Simulation summary

tetragonal Sr₂Pt₄InGe₃ [P4̄m2]
functional: r2SCAN meta-GGA
D(EF) with spin-orbit interaction: 0.53 per eV per atom

Pd5Pt [C2/m]
functional: r2SCAN meta-GGA
resistivity–mean free path product along the worst axis: 7.12 ×10⁻¹⁶ Ω m²
charge-current spin polarization Pj: -7 %

monoclinic GaICl [C2/m]
functional: r2SCAN+rVV10 shifted to the HSE06 gap
RI at 589 nm (52° from the c axis): 1.98
refractive index along the b axis at 589 nm: 2.23
n(589 nm) at 35° from the a axis: 2.24

hexagonal Hf₂Co₄P₃ [P6̄2m]
functional: r2SCAN meta-GGA
computed band gap Eg: 0.00 eV

β-lithium orthophosphate, Ca-for-Li substitution, lattice site 2a (0 0.16 0), growth environment most favourable for its incorporation
functional: r2SCAN with HSE06 band edges
energy of formation for net charge +1 with the electron chemical potential at the VBM: -3.24 eV
energy of formation for net charge 0 with the electron chemical potential at the VBM: 3.83 eV
energy of formation for net charge -1 with the electron chemical potential at the VBM: 9.93 eV

tetragonal ordered Zr₀.₂₅Ti₀.₇₅Ni₃ [P4/mmm]
functional: r2SCAN meta-GGA
intensity reflection coefficient at 450 nm: 67 %
intensity reflection coefficient at 550 nm: 63 %
intensity reflection coefficient at 633 nm: 69 %
intensity reflection coefficient at 650 nm: 69 %

hexagonal N (elemental nitrogen) [P6₃/mmc]
functional: MN15-L
computed band gap Eg: 7.43 eV
measured: N2 (Pa-3): optical gap = 8.5 eV (film, 6 K, VUV absorption)

triclinic Tl₄HfS₄ [P1̄]
functional: r2SCAN+rVV10
splitting of the top two valence bands: 0.00 eV